| Crystal | Space group | measured | Functional | Result |
|---|---|---|---|---|
| RbB2F7 | Imm2 | - | r2SCAN+rVV10 | total magnetic moment per atom 0.00 Bohr magnetons per atom |
| TaO2I | Cmcm | - | vdW-DF-cx | total magnetic moment per atom 0.00 Bohr magnetons per atom |
| Pb2I3Br | R3m | - | HSE06 | calculated lowest direct bandgap 3.22 eV |
| Tl3AsTe3 | P1 | - | HSE06 | calculated band gap Eg 0.75 eV |
| B2 MgAg | Pm-3m | C11 = 87.2 GPa (beta', single crystal, 77 K), C12 = 56.35 GPa (single crystal, 300 K, ultrasonic pulse-echo), C44 = 48 GPa (B2, single crystal, 298 K) | EAM (force field) | elastic stiffness c11 72.96 GPa; elastic stiffness c12 76.47 GPa; elastic stiffness c44 50.64 GPa |
| Li4FeCr3O8 | C2/m | - | r2SCAN+U | maximum on-site magnetic moment 3.97 Bohr magnetons; magnetization 0.17 T; magnetic energy difference ΔE = E_other − EFM (lowest-energy other order) -45 meV per magnetic atom |
| potassium hexafluorophosphate | Cmc21 | KPF6 (α, cubic, Pa-3): density = 2.591 g/cm³ | r²SCAN | crystal density 2.61 g/cm³; cohesive energy (E_coh) 4.20 eV atom⁻¹ |
| Ta4GaC3 | R-3m | - | isotropic Eliashberg theory in PBEsol | isotropic Eliashberg Tc 3.8 K |
| Ca2RhAg3 | R-3m | - | PET-OMAD, quasi-harmonic to first order (on a structure that the potential relaxed and DFT didn't) | mean linear thermal expansivity at 300 K calculated with a machine-learned force field (MLFF) 15.2 ppm/°C; Grüneisen γ (300 K, ML potential) 1.81; axial thermal expansivity along a at T = 300 K using a machine-learned force field 19.8 ppm/°C; MLIP-predicted axial thermal expansion coefficient αb at 300 K 19.8 ppm/°C; axial thermal expansivity (1/c)(dc/dT) at 300 K from an ML potential 5.8 ppm/°C |
| BaCd(SO4)2 | C2/m | - | HSE06 | V/N 15.5 Å3/atom |
| TiSiC2 | P-4m2 | - | r²SCAN | lowest zone-centre optic mode frequency (negative when imaginary) 272.0 cm⁻¹ |
| WOI3 | Immm | - | HSE06 | calculated band gap Eg 0.85 eV |